Computed values

formula	space group	system	experimental value	functional	remark	result
In2Bi	Fm-3m, No. 225	in the unit cell of AuIn2	-	WC	-	computed band gap 0.00 eV
MoP2	P6/mmm, No. 191	-	-	r2SCAN	-	volume per atom 13.8 A^3/atom
BeLu2O4	I4/mmm, No. 139	-	-	HSE06	-	volume per atom 9.9 A^3/atom
Zr2Nb4Al4C9	R-3m	-	-	r2SCAN	-	heat of formation -0.54 eV/atom
Ga2Sr	P6/mmm, No. 191	-	-	PBE	-	volume per atom 26.6 A^3/atom
YNaRb2F6	Fm-3m, No. 225	-	-	PBE	-	K0 33 GPa
Ta2HfSi9C12	P31m, No. 157	-	-	PET-OMat-S (machine-learned potential)	-	K0 190 GPa
PaCoC2	Amm2	-	-	r2SCAN	-	heat of formation -0.24 eV/atom
ZrSrN2	R-3m, No. 166	-	-	r2SCAN	-	D_calc 5.89 g/cm^3; energy relative to competing phases -85 meV/atom; cohesive energy of the solid 5.83 eV/atom
ZrSSe	C2/m	sheet, 1 layer	-	LDA	-	cleavage energy Ecl 0.26 J/m2
WCrO4	Cmmm, No. 65	-	-	r2SCAN+U	-	maximum magnetic moment on an individual atom 2.47 μ_B; spontaneous magnetization 0.73 T; FM stabilisation energy against the most favourable competing order 7 meV per magnetic atom
ordered Sr0.5Ca0.5F2	P4/mmm, No. 123	-	-	PBEsol	-	volume per atom 14.6 A^3/atom
InTlS2-III	-	-	InTlS2 (C2/c): refractive index = 2.58 (at 1100 nm, in the basal plane, 300 K, reflection and transmission)	r2SCAN, of the electrons alone, at long wavelengths	-	refractive index 2.964; optical anisotropy Δn 0.357
ScAs	Fm-3m, No. 225	in the unit cell of ScS	-	r2SCAN	-	density of states within about 0.2 eV of the Fermi energy 0.112 states/eV per atom
clinocervantite (SbO2)	-	-	SbO2 (Pna21): band gap = 3.26 eV (powder, UV-vis absorption at room temperature)	evGW0 from PBE	-	Eg^dir (evGW₀) 4.26 eV
CuKTe	P6_3/mmc, No. 194	gap: own, wavelength: 589, thickness: 500	-	r2SCAN+rVV10 with independent particles and r2SCAN+rVV10's gap	-	high-frequency dielectric constant ε∞ in the independent-particle approximation 6.96
As3SeCl	P31m, No. 157	-	-	r2SCAN+rVV10	-	heat of formation -0.26 eV/atom
MnNi2CaO6	C2, No. 5	-	-	r2SCAN	-	computed minimum vertical gap between the valence and conduction bands 0.85 eV
AuAgI2Cl2	C2/c, No. 15	-	-	r2SCAN+D4	-	total magnetic moment per atom 0.00 μB per atom
CaPd2As2	I4/mmm	-	-	PBEsol	without LO-TO splitting	maximum zone-center phonon frequency (no LO-TO splitting) 251 1/cm
alamosite (PbSiO3)	-	-	density = 6.49 g/cm³ (alamosite, monoclinic)	r2SCAN	-	D_calc 6.29 g/cm^3; energy relative to competing phases -17 meV/atom; cohesive energy of the solid 5.57 eV/atom
CrRh2Ge	Fm-3m, No. 225	-	-	PBE	-	computed band gap 0.00 eV
B2 IrAl	Pm-3m	-1.5% biaxial strain in the (001) plane	-	r2SCAN	-	lowest optical phonon frequency at Γ (imaginary shown as negative) 298.7 1/cm
YSc2InN4	I-4m2	-	-	r2SCAN	doubtful	εs 65.4